Computed values

Task: estimate the DFT (r2SCAN) result for substitutional In on the Ag site (In<sub>Ag</sub>) (11-fold site) in Al<sub>4</sub>Ag<sub>6</sub>Y (P-6m2, No. 187) (on 1 of 18 sublattice sites).
Answer: cell parameter a 7.392 Å, length of lattice vector c 4.253 Å, mean dopant-site bond length (CN = 11) 2.945 Å and change in cell volume per atom 1.169 %

Task: estimate the DFT (r2SCAN) result for Y<sub>2</sub>Mg (Cmcm, No. 63).
Answer: cell parameter a 3.765 Å, lattice parameter b 17.18 Å, length of lattice vector c 5.472 Å, mass per unit volume 3.794 g/cm³, average nearest-neighbor distance 3.297 Å and shortest nearest-neighbor distance 3.293 Å

Q: What does hybrid DFT (HSE06) give for AlLiO<sub>2</sub> (P6<sub>3</sub>/mmc, No. 194) (at a pressure of 8 GPa)?
A: The cell parameter a is 2.812 Å, the length of lattice vector c is 10.76 Å, the mass per unit volume is 2.972 g/cm³, the average nearest-neighbor distance is 1.759 Å, the shortest bond length from O to its first coordination sphere is 1.713 Å and the maximum first-shell O–neighbour separation r<sub>max</sub> is 1.895 Å.
Measurements on AlLiO2 (γ, P41212) at ambient pressure find a density of 2.55 g/cm³.

Q: What does DFT (r2SCAN) give for substitutional Ag on the Ir site (Ag<sub>Ir</sub>) (site 2 of 3) in CoRh<sub>4</sub>Ir<sub>5</sub> (P4/mmm, No. 123) (x_Ag = 10%)?
A: The cell parameter a is 2.704 Å, the length of lattice vector c is 18.92 Å, the mean dopant-site bond length (CN = 12) is 2.706 Å and the change in cell volume per atom is 1.024 %.

Q: What does DFT (r2SCAN) give for Ta<sub>3</sub>ZrCa<sub>3</sub>N<sub>8</sub> (R-3m, No. 166)?
A: The cell parameter a is 6.319 Å and the length of lattice vector c is 16.81 Å.

Q: What does DFT (r2SCAN) give for Hf3ZrC3N (Amm2)?
A: The cell parameter a is 3.270 Å, the lattice parameter b is 6.541 Å, the length of lattice vector c is 9.248 Å, the mass per unit volume is 11.36 g/cm³ and the average nearest-neighbor distance is 2.301 Å.

Task: estimate the DFT (r2SCAN) result for cotunnite HfO<sub>2</sub> (Pnma, No. 62).
Answer: cell parameter a 5.518 Å, lattice parameter b 3.300 Å, length of lattice vector c 6.438 Å, mass per unit volume 11.93 g/cm³, average nearest-neighbor distance 2.128 Å and Hf–neighbour distance averaged over the 9 closest atoms 2.253 Å
In experiments on HfO2 (phase not stated), the density is 10.2 g/cm³.

Task: estimate the DFT (r2SCAN) result for ZrMgK<sub>2</sub>S<sub>4</sub> (P2/m, No. 10).
Answer: cell parameter a 6.642 Å, lattice parameter b 3.835 Å, length of lattice vector c 7.585 Å, mass per unit volume 2.896 g/cm³, average nearest-neighbor distance 2.722 Å and angle β between the conventional lattice vectors a and c 107.1 deg

Q: What does DFT (r2SCAN) give for Zn substituting for Si in BaCuAlSi2 (I-4m2) (1 in 10)?
A: The cell parameter a is 4.364 Å, the length of lattice vector c is 10.48 Å, the mean dopant-site bond length (CN = 5) is 2.646 Å and the change in cell volume per atom is 0.621 %.

Task: estimate the DFT (r2SCAN) result for Ga4N3As (Pmn21).
Answer: cell parameter a 3.336 Å, lattice parameter b 11.98 Å and length of lattice vector c 5.459 Å

Task: estimate the DFT (r2SCAN) result for Re substituting for Si in SrSiO3 (Pm-3m) (1 in 8).
Answer: cell parameter a 3.704 Å, mean dopant-site bond length (CN = 6) 1.990 Å and change in cell volume per atom 3.873 %

Q: What does DFT (r2SCAN) give for BiInO<sub>4</sub> (Cmmm, No. 65) (+1.5% biaxial strain parallel to (001))?
A: The cell parameter a is 6.897 Å, the lattice parameter b is 7.158 Å, the length of lattice vector c is 3.311 Å, the mass per unit volume is 7.880 g/cm³, the average nearest-neighbor distance is 2.114 Å and the shortest bond length from O to its first coordination sphere is 2.083 Å.

Task: estimate the DFT (r2SCAN) result for K4Ta3BiO12 (Im-3m).
Answer: cell parameter a 8.056 Å

Task: estimate the DFT (PBEsol) result for Hf<sub>2</sub>CuCeN<sub>4</sub> (Cmcm, No. 63).
Answer: cell parameter a 3.239 Å, lattice parameter b 10.75 Å, length of lattice vector c 11.00 Å, mass per unit volume 10.70 g/cm³, average nearest-neighbor distance 2.076 Å and shortest bond length from Hf to its first coordination sphere 2.101 Å

Q: What does RPBE give for xenotime ErPO<sub>4</sub>?
A: The cell parameter a is 7.008 Å and the length of lattice vector c is 6.045 Å.
Measurements on ErPO4 (I41/amd) find a = 6.851, c = 5.997 Å (diffraction).

Task: estimate the DFT (r2SCAN) result for ScAg2O4 (I41/a) (-1% biaxial strain in the (001) plane).
Answer: cell parameter a 5.687 Å, length of lattice vector c 9.896 Å, mass per unit volume 6.739 g/cm³, average nearest-neighbor distance 2.074 Å, shortest bond length from O to its first coordination sphere 2.054 Å and maximum first-shell O–neighbour separation r<sub>max</sub> 2.343 Å